DFT results

When CaP$_{2}$Zn$_{2}$ in #164 is calculated with r2SCAN+rVV10, the atomic volume is 18.8 Å^3/atom. Measurements on it find a volume of 19.31 Å³/atom (diffraction).
We ran r2SCAN+rVV10+SOC on BaISbSr in #160 and found that its calculated band gap is 1.12 eV.
We ran r2SCAN+rVV10 on MoNbS$_{4}$ in #187 and found that its main component V$_{zz}$ of the EFG tensor at Nb is -7.86 ×10²¹ V/m², its (V$_{xx}$ − V$_{yy}$)/V$_{zz}$ at the Nb site is 0.06, its magnitude of the Nb quadrupole coupling constant is 60.8 MHz, its highest nuclear quadrupole resonance frequency of niobium is 10.1 MHz, its main component V$_{zz}$ of the EFG tensor at Mo is -8.36 ×10²¹ V/m² and its (V$_{xx}$ − V$_{yy}$)/V$_{zz}$ at the Mo site is 0.00.
We ran r2SCAN+rVV10 on Pm-3m Rb$_{3}$AuO (110) grown on I4$_{1}$/amd HfSiO$_{4}$ (101) and found that its ideal work of separation (W$_{sep}$) is 1.90 J m-2, its shortest interfacial contact distance is 1.93 Å and its interfacial dipole shift is -3.89 eV.
When YPt2B2 in C2/c is calculated with r²SCAN, the Im ε$_{inter}$ at ħω = 0.5 eV is 45, the Im ε$_{inter}$ at ħω = 0.75 eV is 33, the Im ε$_{inter}$ at ħω = 1 eV is 25, the Im ε$_{inter}$ at ħω = 1.25 eV is 27, the Im ε$_{inter}$ at ħω = 1.5 eV is 18 and the Im ε$_{inter}$ at ħω = 2 eV is 15.
When CrFLaO$_{4}$ in #12 is calculated with r²SCAN, the ⟨q$_{Bader}$⟩(La) is 2.33 e, the ⟨q$_{Bader}$⟩(Cr) is 2.22 e, the ⟨q$_{Bader}$⟩(O) is -0.94 e and the ⟨q$_{Bader}$⟩(F) is -0.77 e.
When GeRh$_{4}$SiTi$_{2}$ in #65 (-0.75% (001) biaxial strain) is calculated with PBEsol, the lowest optical-branch frequency at the BZ center (negative for an imaginary mode) is 27.60 cm-1.
We ran r2SCAN with spin–orbit coupling on mobile holes (h⁺) in AgBaBiSe$_{3}$ in #11 (remark: The undoped crystal's own electrons and holes change the coefficient by 10 μV/K or more up to 10¹⁸ per cm³ at 600 K and up to 10¹⁹ at 900 K, and the second set's often at heavier doping and lower temperature too. Those values, of which some even have their sign reversed, hang on the gap, and on giving electrons and holes the same relaxation time. r2SCAN usually makes a gap too narrow. HSE06 gives these bands a gap of 1.00 eV) and found that its S at carrier concentration 1e+18 cm⁻³ and T = 600 K is 407 μV/K, its S at carrier concentration 1e+19 cm⁻³ and T = 600 K is 449 μV/K, its S at carrier concentration 1e+20 cm⁻³ and T = 600 K is 253 μV/K and its S at carrier concentration 1e+21 cm⁻³ and T = 600 K is 52 μV/K.
When Fe$_{5}$Si$_{4}$Ti in #166 is calculated with r²SCAN, the crystallographic density D$_{x}$ is 6.91 g/cm3, the signed distance to the hull of all other phases (positive above) is 11 meV per atom and the E$_{coh}$ is 5.04 eV per atom.
We ran r²SCAN on Ba$_{2}$Pd$_{2}$Sr in #71 and found that its 5p orbital population per Ba atom (occupied states) is 6.0, its Ba 5p-band center vs. E$_{F}$ (occupied states) is -14.21 eV, its 4d orbital population per Pd atom (occupied states) is 9.7 and its Pd 4d-band center vs. E$_{F}$ (occupied states) is -2.60 eV.
We ran r²SCAN on AuInSr$_{4}$ in #62 and found that its N(E$_{F}$) is 0.67 per eV per atom.
We ran HSE06 on double perovskite Ca$_{2}$MgO$_{6}$W and found that its calculated minimum vertical gap between the valence and conduction bands is 4.96 eV, its calculated band gap in the presence of spin-orbit coupling is 4.80 eV and its calculated lowest direct energy gap with spin–orbit effects is 4.86 eV.
We ran r²SCAN on GeO$_{6}$Sc$_{2}$Zn in #146 and found that its VB1–VB2 splitting is 0.00 eV.
We ran r²SCAN on BaCu$_{9}$Sn$_{4}$ in #140 and found that its crystallographic density D$_{x}$ is 8.37 g/cm3, its signed distance to the hull of all other phases (positive above) is -3 meV per atom, its E$_{coh}$ is 3.72 eV per atom and its N(E$_{F}$) is 0.18 per eV per atom.
We ran r2SCAN and HSE06 on Ba3CuNb2O9 in C2/m and found that its low-frequency dielectric constant is 44.1. When Ba3CuNb2O9 (phase not stated) is measured, the static permittivity is 50 (ceramic, 298 K, small-signal, approximate).
When BiMn$_{2}$O$_{5}$ in #55 is calculated with r2SCAN+U, the main component V$_{zz}$ of the EFG tensor at Bi is -14.8 ×10²¹ V/m², the (V$_{xx}$ − V$_{yy}$)/V$_{zz}$ at the Bi site is 0.19, the magnitude of the Bi quadrupole coupling constant is 151 MHz and the highest nuclear quadrupole resonance frequency of bismuth is 25.0 MHz.
When Au$_{3}$NiZn in #63 is calculated with r²SCAN, the N(E$_{F}$) is 0.43 per eV per atom.
We ran optB88-vdW on Hf2Pt2Co2ZnGa in P-4m2 (+2.25% uniaxial strain along [110]) and found that its net magnetic moment μ is 0.22 Bohr magnetons per atom.
We ran r²SCAN on CrB-type NiPr and found that its spectral extent of optical hyperbolicity is 0.00 eV and its interband ε$_{2}$ averaged over 800–2500 nm is 30.
We ran r²SCAN on La$_{2}$MnPd$_{9}$ in #123 and found that its formation enthalpy is -0.64 eV per atom.
We ran r²SCAN on AlCu$_{2}$InSSe$_{3}$ in #1 and found that its refractive index for light polarized at θ = 37° from z and φ = −146° from x is 2.816, its refractive index for light polarized at θ = 76° from z and φ = −36° from x is 2.839 and its refractive index for light polarized at θ = 57° from z and φ = 63° from x is 2.865.
When I4/mmm HfH2(112) on P42/mnm MoO2(001) is calculated with r2SCAN+rVV10, the ideal work of separation (W$_{sep}$) is 3.31 J m-2, the shortest interfacial contact distance is 1.85 Å and the Φ(film) − Φ(substrate) is -0.851 eV.
When B₂CNi₂Tb(112) in I4/mmm (B-terminated, with TbNi₂C beneath) is calculated with r²SCAN, the workfunction is 4.02 eV.
We ran PBEsol on FeSSe in #31 (sheared by +2.25% between the [010] and [001] axes) and found that its lowest optical-branch frequency at the BZ center (negative for an imaginary mode) is 164.3 cm-1, its mean phonon thermal conductivity κ$_{ph}$ at a temperature of 300 K is 29.53 W/(m K) and its directionally averaged lattice thermal conductivity at 300 K without isotope scattering is 32.95 W/(m K).
We ran r²SCAN on HfMo in #221 and found that its formation enthalpy is 0.06 eV per atom.
When MgCoCl4 in P2/m is calculated with r2SCAN+U+rVV10, the energy cost of exfoliation per unit area (ΔE$_{exf}$) is 12.3 meV/Å^2, the energy cost per atom of exfoliating a layer is 46 meV per atom, the monolayer ionization potential is 7.89 eV and the monolayer electron affinity χ is 4.58 eV.
When BaSr2Pd in Cmcm is calculated with r2SCAN+rVV10, the stiffness coefficient c$_{44}$ is 4.7 GPa, the stiffness coefficient c$_{55}$ is 11.1 GPa and the stiffness coefficient c$_{66}$ is 10.4 GPa.
We ran PBEsol on B$_{2}$CoPd in #14 (superlattice period 2 + 2) and found that its crystallographic density D$_{x}$ is 8.734 g/cm3, its average distance from each atom to its closest neighbor is 1.967 Å, its lattice parameter a is 6.176 Å, its cell parameter along the b axis is 4.046 Å, its cell parameter along the c axis is 5.690 Å and its angle between the a and c axes of the conventional cell is 90.23 degrees.
We ran r2SCAN+rVV10 on amorphous Si65Y27Al8 oxynitride with 20% N (remark: a learned potential made the glass) and found that its electronic dielectric constant is 3.10 and its zero-frequency dielectric constant is 8.92.
We ran r²SCAN on Ga$_{4}$Mg$_{2}$Zn$_{5}$ in #71 and found that its Zn-3d N(E$_{F}$) per eV per Zn atom is 0.010, its Ga-4s N(E$_{F}$) per eV per Ga atom is 0.10 and its Ga-4p N(E$_{F}$) per eV per Ga atom is 0.29.
When Mg4In2O6(O2) in P21/c is calculated with r²SCAN, the net magnetic moment μ is 0.00 Bohr magnetons per atom.
When CrRu$_{2}$V$_{5}$ in #139 is calculated with r²SCAN, the formation enthalpy is -0.29 eV per atom.